Computed values

With r2SCAN meta-GGA, we obtain for monoclinic Cu2ZnSiTe3S in Cm, #8 (at 600 K) an intragrain lattice thermal conductivity along a for a grain size of 100 nm of 1.8 W m⁻¹ K⁻¹, a phonon thermal conductivity in the b direction inside one 100 nm grain of 1.8 W m⁻¹ K⁻¹ and a single-grain lattice thermal conductivity κl (c axis, 100 nm grain) of 1.6 W m⁻¹ K⁻¹.

Calculations on monoclinic Mn5SnO12 in C2/m, #12 with r²SCAN+U+rVV10 yield a phonon cut-off frequency ν_max of 676 cm⁻¹, a zone-center wavenumber νLO of the highest longitudinal mode of 672 cm⁻¹, a DOS-weighted average phonon frequency ωav of 431 cm⁻¹, an equivalent Debye temperature for the first phonon frequency moment of 826 K and a ZPE of 80.1 meV per atom.

With r²SCAN+rVV10, we obtain for rhombohedral HgSnCl2 in R-3m, #166 an electron mass m* in the basal (ab) plane of 0.39 mₑ and an electron mass parallel to the c-axis of 0.77 mₑ.

With r2SCAN meta-GGA, we obtain for monoclinic Sr3Rh2Ga4 in C2/m, #12 a bare Drude plasma energy of 2.78 eV, a smallest eigenvalue of the unscreened plasma frequency tensor of 1.56 eV, a lowest-energy plasmon of 11.81 eV, a plasmonic figure of merit −ε′/ε″ at 633 nm of 0.25, an αs (opaque sample) of 43 % and a visible light transmission (VLT) through a 10 nm film of 32 %.

Calculations on hexagonal ScCo3B2 in P6/mmm, #191 with r2SCAN meta-GGA yield a real part of the dielectric constant at a wavelength of 633 nm of -2.2 and an Im(ε) at 633 nm of 20.

Calculations on rhombohedral GeSe in R3m, #160 with r2SCAN meta-GGA yield a shear modulus of 21.3 GPa, a tensile modulus of 52.0 GPa, a Poisson's ratio (μ) of 0.22, a density ρ of 5.28 g/cm^3, a hydrostatic bulk modulus of 22.8 GPa and an AU of 5.0. Experiment gives GeSe (Pnma) a bulk modulus of 37.9 GPa. Experiment gives GeSe (orthorhombic, Pnma) a density of 5.529 g/cm³.

Calculations on Ca3NiSn3 in C2/m with r2SCAN meta-GGA yield a shear modulus of 30 GPa and a tensile modulus of 75 GPa.

With r2SCAN meta-GGA, we obtain for tetragonal UIr2Ge2 in P4/nmm, #129 a 450 nm reflectance of 45 %, a 550 nm reflectance of 48 %, a 633 nm reflectance of 52 % and a 650 nm reflectance of 53 %.